| crystal | symmetry | method | remark | result | lab value |
|---|---|---|---|---|---|
| SmBi2O4Cl | P4/mmm | DFT (r2SCAN) | - | high-frequency dielectric constant 5.14; ionic permittivity 22.2; optical index n 2.27; birefringence δ 0.159; normal-incidence reflectance below the band gap 0.150; electronic part of the polarisability (α<sub>el</sub>) 19.0 Å³ per formula unit | - |
| Ti3GeO8 | Cmmm | r2SCANh | - | high-frequency dielectric constant 5.73; wavenumber of the lowest optical phonon at the Γ point -92 cm⁻¹; highest phonon frequency at Γ with the non-analytical term correction 836 cm⁻¹ | - |
| SrRh2(P2O7)2 | P-1 | DFT (r2SCAN) | - | high-frequency dielectric constant 3.65; ionic permittivity 4.31; optical index n 1.91; birefringence δ 0.134; normal-incidence reflectance below the band gap 0.098; electronic part of the polarisability (α<sub>el</sub>) 28.2 Å³ per formula unit | - |
| barium silver sulfide Ba<sub>3</sub>Ag<sub>2</sub>S<sub>4</sub> | C2/m | hybrid DFT (HSE06) | - | high-frequency dielectric constant 5.42; optical index n 2.33; birefringence δ 0.026; normal-incidence reflectance below the band gap 0.159; electronic part of the polarisability (α<sub>el</sub>) 33.5 Å³ per formula unit | - |
| gamma-calcium metaphosphate | - | DFT (r2SCAN) | - | high-frequency dielectric constant 2.50; ionic permittivity 3.52; optical index n 1.58; birefringence δ 0.012; normal-incidence reflectance below the band gap 0.051; electronic part of the polarisability (α<sub>el</sub>) 9.40 Å³ per formula unit | CaP2O6 (tetragonal): refractive index = 1.588 |
| thallium copper oxide TlCu<sub>2</sub>O<sub>2</sub> | Imma | hybrid DFT (HSE06) | - | high-frequency dielectric constant 7.09; optical index n 2.66; birefringence δ 0.345; normal-incidence reflectance below the band gap 0.206; electronic part of the polarisability (α<sub>el</sub>) 12.0 Å³ per formula unit | - |
| AgSO<sub>4</sub>·H<sub>2</sub>O | P-1 | hybrid DFT (HSE06) | - | high-frequency dielectric constant 3.49; optical index n 1.87; birefringence δ 0.315; normal-incidence reflectance below the band gap 0.092; electronic part of the polarisability (α<sub>el</sub>) 10.9 Å³ per formula unit | - |
| rubidium gallium hydride RbGaH<sub>2</sub> | Pnma | hybrid DFT (HSE06) | - | high-frequency dielectric constant 4.57; optical index n 2.14; birefringence δ 0.815; normal-incidence reflectance below the band gap 0.132; electronic part of the polarisability (α<sub>el</sub>) 10.3 Å³ per formula unit | - |
| lanthanum iron aluminum oxide La<sub>2</sub>FeAlO<sub>6</sub> | R-3 | r2SCAN+U and HSE06 | - | high-frequency dielectric constant 4.62; ionic permittivity 26.6; optical index n 2.15; birefringence δ 0.041; normal-incidence reflectance below the band gap 0.133; electronic part of the polarisability (α<sub>el</sub>) 15.1 Å³ per formula unit | - |
| SrCrSi<sub>4</sub>O<sub>10</sub> | P4/ncc | r2SCAN+U and HSE06 | - | high-frequency dielectric constant 2.57; ionic permittivity 3.15; optical index n 1.60; birefringence δ 0.013; normal-incidence reflectance below the band gap 0.054; electronic part of the polarisability (α<sub>el</sub>) 17.8 Å³ per formula unit | - |
| ZnCo2F6 | P-31m | hybrid DFT (HSE06) | - | high-frequency dielectric constant 2.41; optical index n 1.55; birefringence δ 0.048; normal-incidence reflectance below the band gap 0.047; electronic part of the polarisability (α<sub>el</sub>) 7.82 Å³ per formula unit | - |
| La2SiO5 | P21/c | hybrid DFT (HSE06) | - | high-frequency dielectric constant 3.43; optical index n 1.85; birefringence δ 0.039; normal-incidence reflectance below the band gap 0.089; electronic part of the polarisability (α<sub>el</sub>) 12.5 Å³ per formula unit | refractive index = 1.855 (at 589 nm, middle principal value) |
| ZnC4N6 | Pnma | r2SCAN and r2SCAN+rVV10 | has imaginary modes | high-frequency dielectric constant 2.76; ionic permittivity 1.42; optical index n 1.66; birefringence δ 0.296; normal-incidence reflectance below the band gap 0.062; electronic part of the polarisability (α<sub>el</sub>) 14.5 Å³ per formula unit | Zn(N(CN)2)2 (phase not stated): refractive index = 1.445 (single crystal, at 589 nm, least principal value) |
| barium copper iron fluoride Ba<sub>2</sub>Cu<sub>2</sub>FeF<sub>12</sub> | P-1 | PBEsol+U | - | high-frequency dielectric constant 3.18; ionic permittivity 8.71; optical index n 1.78; birefringence δ 0.095; normal-incidence reflectance below the band gap 0.079; electronic part of the polarisability (α<sub>el</sub>) 22.9 Å³ per formula unit | - |
| terbium iron gallium sulfide Tb<sub>3</sub>FeGaS<sub>7</sub> | P6<sub>3</sub> | hybrid DFT (HSE06) | - | high-frequency dielectric constant 6.53; optical index n 2.55; birefringence δ 0.044; normal-incidence reflectance below the band gap 0.191; electronic part of the polarisability (α<sub>el</sub>) 38.3 Å³ per formula unit | - |
| SmMn(SeO<sub>3</sub>)<sub>2</sub>Cl | P-1 | hybrid DFT (HSE06) | - | high-frequency dielectric constant 3.29; optical index n 1.81; birefringence δ 0.030; normal-incidence reflectance below the band gap 0.084; electronic part of the polarisability (α<sub>el</sub>) 18.0 Å³ per formula unit | - |
| BaMoO4 | Pnma | hybrid DFT (HSE06) | - | high-frequency dielectric constant 3.16; optical index n 1.78; birefringence δ 0.013; normal-incidence reflectance below the band gap 0.078; electronic part of the polarisability (α<sub>el</sub>) 10.2 Å³ per formula unit | - |
| rubidium magnesium hydride Rb<sub>2</sub>MgH<sub>4</sub> | Pnma | DFT (r2SCAN) | - | high-frequency dielectric constant 2.67; optical index n 1.63; birefringence δ 0.009; normal-incidence reflectance below the band gap 0.058; electronic part of the polarisability (α<sub>el</sub>) 12.2 Å³ per formula unit; highest polar LO phonon frequency 1380 cm⁻¹ | - |
| Sr<sub>3</sub>Ca<sub>3</sub>As<sub>4</sub>P<sub>2</sub> | P-62m | r2SCAN and r2SCAN+rVV10 | - | high-frequency dielectric constant 7.37; ionic permittivity 4.25; optical index n 2.71; birefringence δ 0.658; normal-incidence reflectance below the band gap 0.213; electronic part of the polarisability (α<sub>el</sub>) 53.6 Å³ per formula unit | - |
| LaSiBO5 | P31 | hybrid DFT (HSE06) | - | high-frequency dielectric constant 3.14; optical index n 1.77; birefringence δ 0.017; normal-incidence reflectance below the band gap 0.078; electronic part of the polarisability (α<sub>el</sub>) 9.18 Å³ per formula unit | - |
| Tl3TaS4 | I-43m | r2SCAN and r2SCAN+rVV10 | - | high-frequency dielectric constant 6.38; ionic permittivity 10.5; optical index n 2.53; birefringence δ 0.000; normal-incidence reflectance below the band gap 0.187; electronic part of the polarisability (α<sub>el</sub>) 34.3 Å³ per formula unit | - |
| YBi3Cr4O12 | Pm | r2SCAN+U and HSE06 | - | high-frequency dielectric constant 5.94; ionic permittivity 39.2; optical index n 2.44; birefringence δ 0.023; normal-incidence reflectance below the band gap 0.175; electronic part of the polarisability (α<sub>el</sub>) 34.2 Å³ per formula unit | - |
| carbonyl sulfide (COS) | R3m | r2SCAN and r2SCAN+rVV10 | - | high-frequency dielectric constant 2.53; ionic permittivity 0.19; optical index n 1.59; birefringence δ 0.366; normal-incidence reflectance below the band gap 0.052; electronic part of the polarisability (α<sub>el</sub>) 4.91 Å³ per formula unit | COS (R3m): refractive index = 1.574 (film, at 670 nm, 50 K, two-angle laser interferometry) |
| mercury titanate (HgTiO<sub>3</sub>) | R-3c | DFT (r2SCAN) | has imaginary modes | high-frequency dielectric constant 7.60; optical index n 2.76; birefringence δ 0.127; normal-incidence reflectance below the band gap 0.219; electronic part of the polarisability (α<sub>el</sub>) 9.37 Å³ per formula unit; highest polar LO phonon frequency 678 cm⁻¹ | - |